wurtzite BeO (P63mc): theory against experiment

Thermal expansion at 300 K
- calculated, PBEsol, quasi-harmonic to first order: 4.9 10⁻⁶/K
- calculated, PBEsol, fully quasi-harmonic: 4.9 10⁻⁶/K
- calculated, DFT-PBEsol: 4.341 10⁻⁶/K
- calculated, DFT-r2SCAN: 4.553 10⁻⁶/K
- calculated, r2SCAN, fully quasi-harmonic: 4.8 10⁻⁶/K
- calculated, r2SCAN, quasi-harmonic to first order: 4.7 10⁻⁶/K
- calculated, PET-OMAD-S (machine-learned potential): 5.045 10⁻⁶/K
- calculated, DFT-PBE: 4.809 10⁻⁶/K
- measured: 7.6 10⁻⁶/K (298 to 973 K, 100% BeO ceramic)
- measured: 9 10⁻⁶/K (mean value)
- measured: 5.5 10⁻⁶/K (polycrystal, 293 K)

Shear modulus
- calculated, DFT (LDA): 163 GPa
- calculated, revPBE+D3: 159 GPa
- calculated, HSEsol: 168 GPa
- calculated, DFT-PBE: 153.7 GPa
- calculated, vdW-DF-cx: 153 GPa
- calculated, PBE+D3: 159 GPa
- calculated, r2SCAN0: 175 GPa
- calculated, r2SCAN+D4: 170 GPa
- calculated, DFT-r2SCAN: 167 GPa
- calculated, DFT-HSE06: 167 GPa
- calculated, PBE0: 167 GPa
- calculated, DFT-PBEsol: 154.1 GPa
- calculated, SCAN: 167 GPa
- calculated, rVV10: 155 GPa
- measured: 165.33 GPa (wurtzite, 298 K, Hill average from single-crystal constants, ultrasonic pulse)
- measured: 167 GPa (wurtzite)
- measured: 162 GPa (bromellite, isotropic average)

Poisson's ratio
- calculated, DFT-r2SCAN: 0.201
- calculated, r2SCAN+D3: 0.204
- calculated, optB86b-vdW: 0.206
- calculated, vdW-DF2: 0.19
- calculated, DFT (LDA): 0.215
- calculated, AM05: 0.209
- calculated, PBE0: 0.206
- calculated, r2SCAN0: 0.204
- calculated, vdW-DF-cx: 0.203
- calculated, rev-vdW-DF2: 0.205
- calculated, DFT-PBE: 0.205
- calculated, DFT-HSE06: 0.206
- calculated, BLYP: 0.193
- calculated, DFT-PBEsol: 0.213
- measured: 0.26 (hexagonal, ceramic, 99.5% pure)

C66
- calculated, SCAN: 169 GPa
- calculated, optB86b-vdW: 158 GPa
- calculated, PBE0: 168 GPa
- calculated, DFT (LDA): 165 GPa
- calculated, DFT-r2SCAN: 168 GPa
- calculated, revPBE+D3: 160 GPa
- calculated, optB88-vdW: 161 GPa
- calculated, DFT-PBEsol: 156 GPa
- calculated, DFT-PBE: 156 GPa
- calculated, PBE+D3: 160 GPa
- calculated, DFT-HSE06: 168 GPa
- calculated, rVV10: 158 GPa
- calculated, BEEF-vdW: 160 GPa
- calculated, r2SCAN+D4: 171 GPa
- measured: 152 GPa (single crystal)
- measured: 167 GPa (from X-ray data)

Lattice constant a
- calculated, AM05: 2.699 Å
- calculated, vdW-DF2: 2.735 Å
- calculated, PBE+D3: 2.69 Å
- calculated, revTPSS: 2.705 Å
- calculated, PBE0: 2.686 Å
- calculated, DFT-PBE: 2.713 Å
- calculated, HSEsol: 2.673 Å
- calculated, BEEF-vdW: 2.724 Å
- calculated, DFT-HSE06: 2.688 Å
- calculated, HSE06+D3: 2.666 Å
- calculated, vdW-DF3-opt2: 2.701 Å
- calculated, DFT-r2SCAN: 2.694 Å
- calculated, DFT-PBEsol: 2.696 Å
- calculated, DFT (LDA): 2.665 Å
- measured: 2.69 Å (bromellite, wurtzite type)
- measured: 2.7 Å (wurtzite)

Electronic dielectric constant
- calculated, DFT-r2SCAN: 2.95
- calculated, DFT-PBE: 3.095
- calculated, r2SCAN+D3: 2.95
- calculated, SG4: 3.139
- calculated, PBE0: 2.93
- calculated, r2SCAN+D3(BJ)-ATM: 2.946
- calculated, DFT-HSE06: 2.93
- calculated, PBE+D3: 3.09
- calculated, DFT-PBEsol: 3.124
- calculated, DFT (LDA): 3.101
- calculated, r2SCAN with independent particles and r2SCAN's gap, on the r2SCAN structure: 2.93
- calculated, B3LYP: 2.89
- calculated, PBEsol+D3(BJ): 3.125
- calculated, r2SCANh: 2.9
- measured: 2.95 (square of refractive index)
- measured: 2.9 (square of refractive index)
- measured: 3 (wurtzite)
- measured: 2.93 (infrared Lorentz oscillator parameter)

Entropy at 300 K
- calculated, DFT-PBE: 14.43 J/(K mol BeO)
- calculated, DFT-PBEsol: 14.2 J/(K mol BeO)
- calculated, PET-OMAD-S (machine-learned potential): 14.85 J/(K mol BeO)
- calculated, DFT-r2SCAN: 13.82 J/(K mol BeO)
- measured: 13.8 J/(mol K) (standard entropy, 298 K)
- measured: 3.37 cal/(mol K) (standard entropy, bromellite, 298 K)

Heat capacity at 300 K
- calculated, PBEsol, quasi-harmonic to first order, at constant pressure: 26.4 J/(K mol BeO)
- calculated, PET-OMAD-S (machine-learned potential): 26.5 J/(K mol BeO)
- calculated, DFT-PBE: 26.32 J/(K mol BeO)
- calculated, DFT-r2SCAN: 25.76 J/(K mol BeO)
- calculated, r2SCAN, quasi-harmonic to first order, at constant pressure: 25.6 J/(K mol BeO)
- calculated, DFT-PBEsol: 25.88 J/(K mol BeO)
- measured: 25.8 J/(mol K) (heat capacity, hexagonal, ceramic, 99.5% pure)
- measured: 24.92 J/(mol K) (heat capacity)
- measured: 25.76 J/(mol K) (heat capacity, 300 K)

C13
- calculated, r2SCAN0: 93.5 GPa
- calculated, rVV10: 81.2 GPa
- calculated, DFT-r2SCAN: 85.6 GPa
- calculated, DFT (LDA): 96.1 GPa
- calculated, vdW-DF2: 73.2 GPa
- calculated, rev-vdW-DF2: 83.3 GPa
- calculated, MS2: 89.2 GPa
- calculated, PBE+D3: 86.3 GPa
- calculated, optB88-vdW: 83.2 GPa
- calculated, DFT-HSE06: 91.4 GPa
- calculated, PBE0: 91.5 GPa
- calculated, DFT-PBEsol: 89.38 GPa
- calculated, DFT-PBE: 83.2 GPa
- calculated, BEEF-vdW: 78.2 GPa
- measured: 88.48 GPa (single crystal)
- measured: 88.5 GPa (wurtzite, 298 K, ultrasonic)
- measured: 88 GPa (bromellite)
- measured: 88.4 GPa (bromellite, single crystal)

Highest zone-center phonon (calculated without LO-TO splitting)
- calculated, B3LYP: 898 cm⁻¹
- calculated, DFT-PBE: 860 cm⁻¹
- calculated, DFT-r2SCAN: 897 cm⁻¹
- calculated, r2SCAN+D3(BJ)-ATM: 901.8 cm⁻¹
- calculated, MS2: 888 cm⁻¹
- calculated, r2SCAN+D3: 905 cm⁻¹
- calculated, DFT-PBEsol: 871.5 cm⁻¹
- calculated, DFT (LDA): 894.8 cm⁻¹
- calculated, r2SCAN0: 920 cm⁻¹
- calculated, optB86b-vdW: 874 cm⁻¹
- calculated, r2SCAN+D3(BJ): 904.7 cm⁻¹
- calculated, PBE0: 898 cm⁻¹
- calculated, optB88-vdW: 878 cm⁻¹
- calculated, DFT-HSE06: 898 cm⁻¹
- measured: 1097 cm⁻¹ (bromellite, Raman)